{"compound": "zirconium dialuminide (ZrAl2)", "space_group": "Fd-3m, cubic", "method": "PET-MAD corrected by r2SCAN, by thermodynamic integration", "temperature of fusion (T_fus) [K]": 2083, "enthalpy of fusion from a DFT-corrected potential [kJ/mol]": 107.4, "solid-to-liquid volume change predicted by a DFT-corrected ML potential [%]": 9.9, "lab value": "ZrAl2 (P63/mmc): melting point 1897 K"}
{"compound": "Ag3 Bi2 K2 Rb1", "space_group": "R-3m, rhombohedral", "system": "element: Rb", "method": "r2SCAN, harmonic", "first phonon band gap edge ratio from r2SCAN (upper/lower, 1 when there is no gap)": 1.16, "DFT-r2SCAN zero point energy [meV atom⁻¹]": 14.8, "r2SCAN vibrational entropy at 298 K [J/(mol K)]": 418.4, "average vibrational frequency of Rb (r2SCAN) [cm^-1]": 56, "Rb-sublattice mean force constant at the r2SCAN level [N/m]": 17, "single-axis r.m.s. atomic displacement √⟨u²⟩ of Rb at T = 0 K (r2SCAN meta-GGA) [Å]": 0.0619}
{"compound": "Ca1 Zn5", "space_group": "P6/mmm, hexagonal", "method": "DFT (PBEsol)", "absolute entropy at 298.15 K [J/(mol K)]": 226.26}
{"compound": "bcc sodium (Na)", "system": "at 8 GPa", "method": "PET-OMAD-S (machine-learned potential)", "average linear CTE at 300 K [×10⁻⁶ K⁻¹]": 22.93, "Gruneisen gamma at 300 K": 1.240, "constant-pressure heat capacity (Cp) at 300 K [J/(mol K)]": 24.49, "absolute entropy at 298.15 K [J/(mol K)]": 37.25, "lab value": "Na (Im-3m) at ambient pressure: linear thermal expansion coefficient 70 10⁻⁶/K (273 to 323 K), heat capacity 27.9 J/(mol K) (323 K, at about 50 C), standard entropy 51.21 J/(mol K) (298 K); Na (bcc, Im-3m) at ambient pressure: Grüneisen parameter 1.25"}
{"compound": "As5 Ge2 La7", "space_group": "Cmmm, orthorhombic", "method": "PBEsol, quasi-harmonic to first order, at constant pressure, with the electrons' part, if any", "isobaric heat capacity C_p at 300 K (PBEsol) [J/(mol K)]": 346}
{"compound": "tantalum nitride (TaN)", "space_group": "I41md, tetragonal", "method": "PBEsol, harmonic", "top-to-bottom frequency ratio of the lowest-lying gap in the PBEsol phonon spectrum (1 when there is no gap)": 1.83, "ZPE (PBEsol) [meV atom⁻¹]": 70.4, "S_vib (298 K, PBEsol) [J/(mol K)]": 34.6, "lab value": "TaN (hexagonal): standard entropy 10.2 cal/(mol K) (298 K)"}
{"compound": "AlB2-type scandium diboride (ScB2)", "space_group": "P6/mmm, hexagonal", "method": "PBEsol, harmonic", "top-to-bottom frequency ratio of the lowest-lying gap in the PBEsol phonon spectrum (1 when there is no gap)": 1, "ZPE (PBEsol) [meV atom⁻¹]": 91.5, "S_vib (298 K, PBEsol) [J/(mol K)]": 33.0}
{"compound": "Th2 Zn17", "space_group": "R-3m, rhombohedral", "method": "PET-MAD corrected by r2SCAN, by thermodynamic integration", "enthalpy of fusion from a DFT-corrected potential [kJ/mol]": 336, "solid-to-liquid volume change predicted by a DFT-corrected ML potential [%]": 9.2, "temperature of fusion (T_fus) [K]": 1238, "lab value": "melting point 1288 K (thermal analysis in sealed Ta crucibles)"}
{"compound": "Ca1 Cu1", "space_group": "Pm-3m, cubic", "method": "a learned potential, harmonic, on a structure that the potential relaxed and DFT didn't", "upper edge divided by lower edge of the lowest-frequency gap in the phonon spectrum computed with a machine-learning force field (1 without a gap)": 1, "zero-point vibrational energy (ZPVE) from a machine-learning interatomic potential [meV atom⁻¹]": 22.7, "vibrational contribution to the entropy at T = 298 K (ML potential) [J/(mol K)]": 82.6}
{"compound": "cubic ruthenium ditelluride (RuTe2)", "system": "element: Te", "method": "r2SCAN+rVV10, harmonic", "first phonon band gap edge ratio from r2SCAN (upper/lower, 1 when there is no gap)": 1, "DFT-r2SCAN zero point energy [meV atom⁻¹]": 31.2, "r2SCAN vibrational entropy at 298 K [J/(mol K)]": 96.6, "average vibrational frequency of Te (r2SCAN) [cm^-1]": 155, "Te-sublattice mean force constant at the r2SCAN level [N/m]": 195, "single-axis r.m.s. atomic displacement √⟨u²⟩ of Te at T = 0 K (r2SCAN meta-GGA) [Å]": 0.0309, "lab value": "standard entropy 94.95 J/(mol K) (powder, 298.15 K, adiabatic calorimetry)"}
{"compound": "Ca2 H6 Rh1", "space_group": "Fm-3m, cubic", "method": "r2SCAN, quasi-harmonic to first order, at constant pressure, with the electrons' part, if any", "constant-pressure heat capacity C_p at 300 K computed with the r2SCAN functional [J/(mol K)]": 114.3}
{"compound": "Ba1 In2 Te4", "space_group": "I422, tetragonal", "system": "element: Ba", "method": "PBEsol, harmonic", "top-to-bottom frequency ratio of the lowest-lying gap in the PBEsol phonon spectrum (1 when there is no gap)": 1.08, "ZPE (PBEsol) [meV atom⁻¹]": 17.4, "S_vib (298 K, PBEsol) [J/(mol K)]": 344.4, "vibrational heat capacity at 298 K from PBEsol harmonic phonon calculations [J/(mol K)]": 170.8, "phonon band centre of the Ba sublattice (DFT-PBEsol) [cm^-1]": 72}